Calculated properties

rhombohedral Ca3LiO6Os (space group R-3c, no. 167)
functional: vdW-DF2
spin moment of Os: 1.32 μB
observed: ordered moment = 2.2 μB (for Os, neutron powder diffraction)